* BaNiPaS3 (space group Cmcm): DFT (r2SCAN) average volume per atom 22.7 Å3/atom
* BaRu4P3 (space group P4/mmm): a learned potential, on slabs that it relaxed and DFT didn't area-weighted surface energy of the Wulff shape (MLIP-relaxed slabs, no DFT relaxation) 1.56 J/m^2, relative area of the predominant {hkl} family on the equilibrium crystal shape (ECS), from MLIP-optimized slabs without DFT reoptimization 30 %, flatness of the Wulff construction from slabs optimized with a machine-learned interatomic potential and not with DFT 1.54, Wulff shape elongation (MLIP-relaxed slabs, no DFT relaxation) 1, equilibrium morphology sphericity (slabs optimised by ML potential, not by DFT) 0.93
* β-SrCN2 (space group R-3m): revPBE+D3 cell length a 3.989 angstrom, c-axis length 15.351 angstrom; vs measured: a = 3.973, c = 15.028 Å (293 K, diffraction)
* Ti3Pt2Zn (space group Pmma): DFT (r2SCAN) electric field gradient V_zz at Zn -1.64 ×10²¹ V/m², Zn quadrupolar asymmetry parameter η_Q 0.70, abs(C_Q) for Zn 4.83 MHz, max. NQR freq. (Zn) 1.34 MHz
* K2SeCl4 (space group I4/mmm): WC lowest Γ-point phonon frequency excluding acoustic modes (imaginary reported as negative) 50.06 cm-1
* Cu4SiP8 (space group I41/a), neutral Si vacancy, Si-rich: DFT (r2SCAN) (remark: ends as P on Si's site beside a vacancy of P) change in total magnetic moment 0.0 μ_B
* GeSeS (space group I212121), (112) surface: DFT (r2SCAN) surface energy γ 0.39 J/m^2
* ScZr2NiCu2Ga3 (space group Amm2): DFT (r2SCAN) plasma energy 2.85 eV, root-mean-square Fermi velocity 2.70 ×10⁵ m/s, product of electrical resistivity ρ and carrier mean free path λ 18.0 ×10⁻¹⁶ Ω m², smallest intraband plasma frequency 2.10 eV, ω_p,max 3.88 eV, ρ_0λ along the best axis 10.0 ×10⁻¹⁶ Ω m²
* Ra3TeO6 (space group P21/c): DFT (r2SCAN) bulk modulus B_0 83 GPa
* zinc-blende AlP, Si substitutional on P (Si_P), at the chemical potential limit most favorable to the defect: r2SCAN with HSE06 band edges formation energy E_f of the defect with charge +1 for a Fermi level at the top of the valence band 1.29 eV, formation energy E_f of the defect with charge 0 for a Fermi level at the top of the valence band 1.58 eV, formation energy E_f of the defect with charge -1 for a Fermi level at the top of the valence band 2.51 eV
* Sr3Ga3SbSi2O14(10-10) surface (space group P321), terminated by O over Sr: DFT (r2SCAN) filled surface-state position with respect to the VB maximum 1.34 eV, isotropic surface stress f (tensile positive) -0.7 N/m
* BaAu4Ga (space group C2/m): DFT (r2SCAN) Ga 4p PDOS per atom integrated over occupied states 2.5, occupied Ga 4p band center relative to the Fermi level -3.66 eV